DFT results

Y2PSe in I41/amd; PBEsol, quasi-harmonic to first order, at constant pressure; isobaric heat capacity C<sub>p</sub> at room temperature (PBEsol) 95.2 J/(mol K)
full-Heusler Ru<sub>2</sub>MnSb; PBEsol, quasi-harmonic to first order, at constant pressure, with the electrons' part, if any; isobaric heat capacity C<sub>p</sub> at room temperature (PBEsol) 96.8 J/(mol K)
Zr5PdBi3 in P63/mcm; PBEsol, quasi-harmonic to first order, at constant pressure, with the electrons' part, if any; isobaric heat capacity C<sub>p</sub> at room temperature (PBEsol) 225.0 J/(mol K)
Lu<sub>4</sub>PdGa<sub>12</sub> in Im-3m, #229; PBEsol, quasi-harmonic to first order, at constant pressure, with the electrons' part, if any; isobaric heat capacity C<sub>p</sub> at room temperature (PBEsol) 422 J/(mol K)
TbOsPO in P4/nmm; PBEsol, quasi-harmonic to first order, at constant pressure; isobaric heat capacity C<sub>p</sub> at room temperature (PBEsol) 86.8 J/(mol K)
NaAgTe in P4/nmm, #129; PBEsol, quasi-harmonic to first order, at constant pressure, with the electrons' part, if any; isobaric heat capacity C<sub>p</sub> at room temperature (PBEsol) 78.0 J/(mol K)
AlB2-type TiB<sub>2</sub> in P6/mmm, #191; PBEsol, quasi-harmonic to first order, at constant pressure; isobaric heat capacity C<sub>p</sub> at room temperature (PBEsol) 44.1 J/(mol K) [experiment: heat capacity 42.87 J/(mol K) (polycrystal, 293 K, evaluated fit to published specific heat data)]
CeCo12B6 in R-3m; PBEsol, quasi-harmonic to first order, at constant pressure, with the electrons' part, if any; isobaric heat capacity C<sub>p</sub> at room temperature (PBEsol) 393 J/(mol K)
BaTaNbO<sub>6</sub> in P-3, #147; PBEsol, quasi-harmonic to first order, at constant pressure, with the electrons' part, if any; isobaric heat capacity C<sub>p</sub> at room temperature (PBEsol) 173.7 J/(mol K)
CsPaSe3 in Pm-3m; PBEsol, quasi-harmonic to first order, at constant pressure, with the electrons' part, if any; isobaric heat capacity C<sub>p</sub> at room temperature (PBEsol) 122.0 J/(mol K)
Zr<sub>2</sub>RuSi<sub>2</sub> in C2/m, #12; PBEsol, quasi-harmonic to first order, at constant pressure, with the electrons' part, if any; isobaric heat capacity C<sub>p</sub> at room temperature (PBEsol) 113.5 J/(mol K)
Cs2ZnSiS4 in C2; PBEsol, quasi-harmonic to first order, at constant pressure; isobaric heat capacity C<sub>p</sub> at room temperature (PBEsol) 188.8 J/(mol K)
Ni<sub>4</sub>H<sub>5</sub> in R-3m, #166; PBEsol, quasi-harmonic to first order, at constant pressure, with the electrons' part, if any; isobaric heat capacity C<sub>p</sub> at room temperature (PBEsol) 144.9 J/(mol K)
Nb<sub>5</sub>GaSb<sub>2</sub> in I4/mcm, #140; PBEsol, quasi-harmonic to first order, at constant pressure, with the electrons' part, if any; isobaric heat capacity C<sub>p</sub> at room temperature (PBEsol) 193.6 J/(mol K)
Zr<sub>6</sub>CoSn<sub>2</sub> in P-62m, #189; PBEsol, quasi-harmonic to first order, at constant pressure; isobaric heat capacity C<sub>p</sub> at room temperature (PBEsol) 224.1 J/(mol K)
KCu<sub>4</sub>Se<sub>4</sub> in Cmmm, #65; PBEsol, quasi-harmonic to first order, at constant pressure; isobaric heat capacity C<sub>p</sub> at room temperature (PBEsol) 223.2 J/(mol K)
epsilon-Ag3Sn in Pmmn; PBEsol, quasi-harmonic to first order, at constant pressure, with the electrons' part, if any; isobaric heat capacity C<sub>p</sub> at room temperature (PBEsol) 103.6 J/(mol K)
CaPdAs in P-6m2, #187; PBEsol, quasi-harmonic to first order, at constant pressure; isobaric heat capacity C<sub>p</sub> at room temperature (PBEsol) 73.5 J/(mol K)
C14 HfAl<sub>2</sub> in P6<sub>3</sub>/mmc, #194; PBEsol, quasi-harmonic to first order, at constant pressure, with the electrons' part, if any; isobaric heat capacity C<sub>p</sub> at room temperature (PBEsol) 68.7 J/(mol K)
LaMo<sub>2</sub>Si<sub>2</sub>B in P4/mmm, #123; PBEsol, quasi-harmonic to first order, at constant pressure, with the electrons' part, if any; isobaric heat capacity C<sub>p</sub> at room temperature (PBEsol) 130.2 J/(mol K)
PdAg<sub>4</sub>Zn<sub>4</sub>In in P4mm, #99; PBEsol, quasi-harmonic to first order, at constant pressure, with the electrons' part, if any; isobaric heat capacity C<sub>p</sub> at room temperature (PBEsol) 258 J/(mol K)
Y<sub>2</sub>CO in R-3m, #166; PBEsol, quasi-harmonic to first order, at constant pressure, with the electrons' part, if any; isobaric heat capacity C<sub>p</sub> at room temperature (PBEsol) 86.8 J/(mol K)
Ti<sub>2</sub>AlN in P6<sub>3</sub>/mmc, #194; PBEsol, quasi-harmonic to first order, at constant pressure; isobaric heat capacity C<sub>p</sub> at room temperature (PBEsol) 80.4 J/(mol K)
YbRhIn4 in Pmma; PBEsol, quasi-harmonic to first order, at constant pressure, with the electrons' part, if any; isobaric heat capacity C<sub>p</sub> at room temperature (PBEsol) 151.8 J/(mol K)